DFT results

compound, space group, system, expt., functional, remark, result
monoclinic W2NaK3O8, C2/c, -, -, r²SCAN, -, hull distance 4 meV per atom; cohesive energy 5.38 eV per atom; mass density 4.42 g cm⁻³; ΔH_f (incl. SOC) -2.353 eV per atom
Nb4GaGe, P4/mcc, -, -, r²SCAN, -, magnitude of the Ga quadrupole coupling constant 29.5 MHz; position of the highest-frequency peak in the gallium NQR spectrum 14.7 MHz; V_zz at the Ge nucleus 12.8 ×10²¹ V/m²; η_Q(Ge) 0.00; magnitude of the Ge quadrupole coupling constant 60.8 MHz; position of the highest-frequency peak in the germanium NQR spectrum 10.1 MHz
rhombohedral NiY8Se3S4, R-3m, -, -, r²SCAN, -, N(E_F) 0.33 per eV per atom
monoclinic AlInSe3, Cm, -, -, HSE06, -, calculated electronic band gap 1.7 eV
orthorhombic ThLa3N4, Cmmm, -, -, r²SCAN, -, La 5d PDOS at E_F (states/eV/La atom) 0.33; La 4f PDOS at E_F (states/eV/La atom) 0.040; Th 6d PDOS at E_F (states/eV/Th atom) 0.23; Th 5f PDOS at E_F (states/eV/Th atom) 0.088; N 2p PDOS at E_F (states/eV/N atom) 0.042
monoclinic BiSb3Se4Te2, Cm, -, -, optB86b-vdW, doubtful: it includes the strain energy of another functional's geometry, formation energy from the elements -0.3 eV per atom
Mg4NiPt5, P4/mmm, -, -, r²SCAN, -, 400–700 nm absorption cross section per volume of a sphere in water in the small-particle limit 17 μm²/μm³; 700–1350 nm absorption cross section per volume of a sphere in water in the small-particle limit 4.7 μm²/μm³
trigonal Ga2Mo3TiC2, P3m1, "neutral Ga-site vacancy (next to 6 Ga and 6 Mo), 32-site supercell", -, r²SCAN, -, average outward displacement of the defect's nearest neighbors -0.003 Å; maximum atomic displacement in the host lattice 0.053 Å
tetragonal CuRh4La2P3, P-4m2, -, -, r²SCAN, -, mean La Bader volume 19.4 Å3; mean Rh Bader volume 17.4 Å3; mean Cu Bader volume 12.2 Å3; mean P Bader volume 16.1 Å3
tetragonal CuIr3Sr2Ge4, P-4m2, -, -, r²SCAN, -, calculated E_g (with SOC) 0.00 eV
orthorhombic Zn8PtIr2, Cmmm, -, -, r²SCAN, -, absorptive part of the interband relative permittivity at 3 eV 9.5; absorptive part of the interband relative permittivity at 5 eV 7.3
Tl2Ba3SrCu2HgO10, I4mm, -, -, r²SCAN+U, -, size of the spin moment per copper atom with spin-orbit interaction included 0.56 μ_B
ZnFe2(PO4)2, C2/c, -, -, r²SCAN+U, -, V_zz at the Zn nucleus 3.35 ×10²¹ V/m²; η_Q(Zn) 0.70; magnitude of the Zn quadrupole coupling constant 9.87 MHz; position of the highest-frequency peak in the zinc NQR spectrum 2.75 MHz
h-InYO3, -, -, -, r²SCAN, -, ∂P_a/∂T at constant strain at 300 K 3.1 MPa/K; thermal pressure coefficient along the b axis at 300 K 3.1 MPa/K; thermal pressure coefficient along the c axis at 300 K 3.1 MPa/K
orthorhombic PtZrMg, Pnma, -, -, r²SCAN, -, real part of the dielectric function at 633 nm 0.34; imaginary part of the relative permittivity at 633 nm 14
RbNpF5, C2/c, -, -, r²SCAN shifted to the HSE06 gap, -, refractive index n_c at 589 nm 1.37; b-axis refractive index at 589 nm 1.41; index of refraction for 589 nm light polarized perpendicular to the bc-plane 1.41
LiLa2Ni4Si3, P-4m2, -, -, r²SCAN, -, cell volume per atom 16 Å^3/atom
hexagonal PdHf6Sb2, P-62m, -, -, r²SCAN, -, "lightness (L*) 77; a* (CIELAB colour) 0.00; yellowness (b*) 3; CIE 1976 a,b chroma 3"
tetragonal TiCu2Ag2S4, I-42m, -, -, r²SCAN, -, centre of the most intense infrared absorption band 426 cm-1; maximum IR mode intensity 895 km/mol; combined IR intensity of all vibrational modes 1350 km/mol; highest polar LO phonon frequency 445 cm-1
monoclinic Lu2Si2O7, C2/m, temperature: 300, "thermal conductivity = 8.7 W/(m K) (polycrystal, 295 K, steady-state thermoreflectance)", HSE06, -, "HSE06 BTE lattice thermal conductivity κ_L in the best-conducting direction at 300 K 11.82 W m-1 K-1; mean lattice contribution to the thermal conductivity at 300 K with all elements monoisotopic (Boltzmann equation, HSE06) 9.96 W m-1 K-1; 4ph share of the total scattering rate of heat-carrying phonons at 300 K (HSE06 phonon BTE) 9.0 %; cutoff MFP giving half of the total lattice thermal conductivity at 300 K by the BTE with the HSE06 hybrid functional 73.4 nm; κ_lat (a axis, 300 K, HSE06 BTE) 11.40 W m-1 K-1; bb component of the lattice thermal conductivity tensor at 300 K (BTE with HSE06 force constants) 7.78 W m-1 K-1"
Ti(NH3)2(CH4)F4·H2O, P1, gap: G0W0, -, G₀W₀@r²SCAN, -, minimum vertical gap from one-shot GW before the excitonic correction 8.28 eV
tetragonal Y2CaO4, I-42d, -, -, HSE06, -, calculated smallest direct gap 6.06 eV
monoclinic Y2CaSe2S2, P2/m, -, -, r²SCAN, -, bulk modulus B_0 49 GPa
cubic VBaO3, -, -, -, r²SCAN, -, magnetic moment on the vanadium atom 0.87 μ_B; magnetic moment on the oxygen atom -0.04 μ_B
tetragonal MgY, P4/nmm, -, -, r²SCAN, -, V_zz at the Y nucleus -2.66 ×10²¹ V/m²; η_Q(Y) 0.18; V_zz at the Mg nucleus -0.33 ×10²¹ V/m²; η_Q(Mg) 0.05; magnitude of the Mg quadrupole coupling constant 1.57 MHz; position of the highest-frequency peak in the magnesium NQR spectrum 0.472 MHz
monoclinic LuP3O9, Cc, -, -, r²SCAN, -, formation energy from the elements -2.7 eV per atom
tetragonal Pd8Co (301) surface, I4/mmm, "top layer Pd8Co, then Pd8Co", -, r²SCAN, -, local magnetic moment of the topmost Pd atoms 0.31 μ_B; local magnetic moment of the topmost Co atoms 2.41 μ_B
Y3Sb2Te, -, "(10-10)-oriented film, thickness ≈ 11 Å, indexed as {211} in the underlying cubic cell", -, vdW-DF-cx, -, calculated electronic band gap 0.0 eV
tetragonal V3Sc4FeO16, P-4m2, "element: O, face: (1 0 0)", -, r²SCAN+U, -, surface oxygen vacancy formation energy -0.30 eV
orthorhombic InLa2SbO7, Imma, 121Sb Mössbauer effect, -, r²SCAN, -, isomer shift at Sb nuclei (InSb standard) 7.79 mm/s; Mössbauer quadrupole coupling of antimony -5.32 mm/s; V_zz at the Sb nucleus 12.1 ×10²¹ V/m²; η_Q(Sb) 0.28
LaSn3(110)/cubic La2O3(110) stack, -, -, -, r²SCAN+rVV10, this method failed a lab check: work of separation, ideal work of separation (W_sep) 0.95 J/m²
orthorhombic Al5Co6Sc, Cmmm, -, -, r²SCAN, -, bulk modulus B_0 157 GPa